{"compound": "F8 Ga3", "space_group": "I4/mmm, #139", "method": "r2SCAN", "ρ [g cm⁻³]": 3.14, "energy relative to competing phases [meV atom⁻¹]": 39, "energy of cohesion [eV atom⁻¹]": 4.15}
{"compound": "diamond cubic Sn", "method": "r2SCAN", "elastic stiffness c33 [GPa]": 66.8, "elastic stiffness c44 [GPa]": 32.8, "elastic stiffness c66 [GPa]": 32.8, "experiment": "C44 36.2 GPa (inelastic neutron scattering)"}
{"compound": "LaCu2/GaN(0001) Schottky contact", "method": "r2SCAN", "interfacial energy per unit area (γ_int) [J/m²]": 0.39}
{"compound": "Bi5 Gd3 O12", "space_group": "I-43m, #217", "method": "r2SCAN", "bismuth 6p occupation number per atom": 1.6, "centre of gravity of the occupied Bi 6p states with respect to the top of the valence band [eV]": -3.00, "oxygen 2p occupation number per atom": 5.0, "centre of gravity of the occupied O 2p states with respect to the top of the valence band [eV]": -1.99}
{"compound": "Ag1 Al1 In4 Se8", "space_group": "P-42m, #111", "system": "600 K", "method": "r2SCAN+rVV10", "median mean free path of heat carriers [nm]": 9.1, "median speed of heat-carrying phonons [km/s]": 1.4, "median phonon lifetime (heat-carrying modes) [ps]": 5.9}
{"compound": "Cr1 Si3 V12", "space_group": "Pmmm, #47", "system": "(100) surface, outermost layer 2 V, subsurface V4CrSi", "method": "r2SCAN", "workfunction [eV]": 3.6}
{"compound": "Sb1 Te1 U1", "space_group": "P4/nmm, #129", "system": "neutral missing antimony atom (v_Sb), 24-atom supercell, referenced to the pure elements", "method": "PBEsol", "defect formation enthalpy ΔHf [eV]": 1.5}
{"compound": "Ge1 H6 Li2 O6", "space_group": "P-3, #147", "system": "scheme: MBD-FI, parts: layers", "method": "HSE06+MBD-FI (on r2SCAN+rVV10's structures)", "remark": "unreliable with an alkali metal", "exfoliation energy at the HSE06+MBD-FI level [meV/Å²]": 62.1}
{"compound": "Bi1 Gd1 O8 Sr4", "space_group": "P2/m, #10", "method": "r2SCAN shifted to the HSE06 gap", "calculated blueshift of the absorption onset from the bandgap [eV]": 0.13, "absorption threshold for vertical transitions at α = 10 μm⁻¹ [eV]": 1.79, "linear absorption coefficient (direct transitions, 589 nm) [per μm]": 5.5, "ideal solar cell efficiency for a 0.5 μm thick absorber with direct absorption only [%]": 29.4}
{"compound": "Bi1 I1 O3 Te1", "space_group": "P2_1/c, #14", "method": "r2SCAN+rVV10", "principal component of the electric field gradient at the bismuth site [×10²¹ V/m²]": 16.7, "electric field gradient asymmetry η at the bismuth nucleus": 0.68, "magnitude of e²qQ/h at the Bi site [MHz]": 171, "highest pure quadrupole resonance frequency of bismuth [MHz]": 27.4, "principal component of the electric field gradient at the tellurium site [×10²¹ V/m²]": -48.9, "electric field gradient asymmetry η at the tellurium nucleus": 0.22}
{"compound": "Fe2 Mn3 O24 P6 V1", "space_group": "P1, #1", "method": "HSE06", "largest unsigned sphere-projected magnetic moment among iron sites [Bohr magnetons]": 3.48, "largest unsigned sphere-projected magnetic moment among manganese sites [Bohr magnetons]": 3.31, "largest unsigned sphere-projected magnetic moment among vanadium sites [Bohr magnetons]": 0.80}
{"compound": "Al2 Fe1 Mn2 Ti2 V1", "space_group": "P-4m2, #115", "method": "optB86b-vdW", "remark": "doubtful", "magnetic moment per atom [μB/atom]": 0.7}
{"compound": "Ru4 Sm1 Sn6", "space_group": "I-42m, #121", "method": "r2SCAN", "V/N [Å³ per atom]": 21}
{"compound": "amorphous TiO2 on monolayer WS2", "method": "dielectric-dependent PBE0", "remark": "a learned potential made the glass; this method failed its lab check", "calculated Eg,ins [eV]": 4.661}
{"compound": "Ca1 Pd1 Si1", "space_group": "Imm2, #44", "method": "r2SCAN", "principal component of the electric field gradient at the palladium site [×10²¹ V/m²]": 10.2, "electric field gradient asymmetry η at the palladium nucleus": 0.05, "magnitude of e²qQ/h at the Pd site [MHz]": 163, "highest pure quadrupole resonance frequency of palladium [MHz]": 48.9, "principal component of the electric field gradient at the silicon site [×10²¹ V/m²]": 1.70, "electric field gradient asymmetry η at the silicon nucleus": 0.05}
{"compound": "HfNi5", "space_group": "F-43m", "system": "(210) surface", "method": "r2SCAN", "E_surf [J/m²]": 2.6}
{"compound": "Li2 O2", "space_group": "Pnma, #62", "system": "holes", "method": "HSE06+SOC", "peak thermoelectric power factor per relaxation time at 300 K [×10¹⁰ W/(m K² s)]": 14, "peak thermoelectric power factor per relaxation time at 600 K [×10¹⁰ W/(m K² s)]": 39, "peak thermoelectric power factor per relaxation time at 900 K [×10¹⁰ W/(m K² s)]": 60}
{"compound": "O6 Rb1 Sb1 Ti2", "space_group": "C2/c, #15", "method": "r2SCAN", "calculated min. direct gap (incl. SOC) [eV]": 3.34}
{"compound": "defect chalcopyrite CdGa2S4", "space_group": "I-4, #82", "method": "PBEsol", "min. optical phonon freq. at Γ (imag. as negative) [cm^-1]": 81.56}
{"compound": "Y7Pt3", "space_group": "P63mc", "method": "r2SCAN", "d ln M/d ln V": 0.06, "B [GPa]": 62.2}
{"compound": "F6 Hg1 Ir1 Rb1", "space_group": "P312, #149", "method": "r2SCAN", "enthalpy of formation [eV atom⁻¹]": -1.9}
{"compound": "LuHfZr2", "space_group": "Cmmm", "method": "PBEsol", "average DOS within approximately ±0.2 eV of the Fermi level [states/eV per atom]": 1.407, "Fermi velocity averaged over the Fermi surface [10⁵ m/s]": 3.882, "isotropic shear modulus μ (Hill approximation) [GPa]": 39.66, "Hill-averaged Young's modulus [GPa]": 103.0, "direction-averaged Drude plasma frequency [eV]": 5.465, "orientationally averaged ρλ figure of merit [10⁻¹⁶ Ω m²]": 7.272}
{"compound": "Al8 As1 P7", "space_group": "F-43m, #216", "method": "PBEsol", "CBM effective mass [m0]": 0.30}
{"compound": "Ba1 Cu1 S3 Ti1", "space_group": "Cmcm, #63", "system": "300 K", "method": "r2SCAN", "median mean free path of heat carriers [nm]": 21, "median speed of heat-carrying phonons [km/s]": 2.4, "median phonon lifetime (heat-carrying modes) [ps]": 9.0}
{"compound": "alpha-AlPO4", "system": "300 K", "method": "r2SCAN", "volumetric heat capacity at constant volume [MJ/(m³ K)]": 1.93}
{"compound": "Ca2 Cl9 Rb3 Sn1", "space_group": "P-3m1, #164", "method": "r2SCAN+rVV10", "principal component of the electric field gradient at the calcium site [×10²¹ V/m²]": 0.053, "electric field gradient asymmetry η at the calcium nucleus": 0.00, "magnitude of e²qQ/h at the Ca site [MHz]": 0.052, "highest pure quadrupole resonance frequency of calcium [MHz]": 0.011, "principal component of the electric field gradient at the tin site [×10²¹ V/m²]": -0.199, "electric field gradient asymmetry η at the tin nucleus": 0.00}
{"compound": "FeB4", "space_group": "Pnnm", "system": "(100) surface, ending in half a plane of Fe over B", "method": "r2SCAN", "E_surf [J/m²]": 2.2}
{"compound": "Au2 Mg3 Sc1", "space_group": "Pmc2_1, #26", "method": "r2SCAN", "R(450 nm) [%]": 61, "R(550 nm) [%]": 66, "R(633 nm) [%]": 68, "R(650 nm) [%]": 68}
{"compound": "Ca1 Ni4 O8", "space_group": "P6_3/mmc, #194", "method": "r2SCAN+U+rVV10", "enthalpy of formation [eV atom⁻¹]": -1.2}
{"compound": "Ce3 K3 Na1 S8", "space_group": "R-3m, #166", "method": "r2SCAN+rVV10", "density of states effective mass for electrons [m0]": 42, "effective density of states at the conduction band edge at 300 K [per cm³]": 6.8e+21, "energy separation between the two lowest conduction bands [eV]": 0.00, "hole effective mass mh* [m0]": 5.9, "effective hole mass for density of states calculations [m0]": 8.5, "effective density of states in the valence band at 300 K [per cm³]": 6.2e+20}
{"compound": "Ba1 Cu1 Sc1 Te3", "space_group": "Cmcm, #63", "method": "r2SCAN+rVV10", "average partial charge on barium by Bader partitioning [e]": 1.39, "average partial charge on copper by Bader partitioning [e]": 0.16, "average partial charge on scandium by Bader partitioning [e]": 1.70, "average partial charge on tellurium by Bader partitioning [e]": -1.09}
{"compound": "Pd8Ge", "space_group": "I4/mmm", "method": "r2SCAN", "average Bader volume of Pd [Å³]": 15.0, "average Bader volume of Ge [Å³]": 13.2}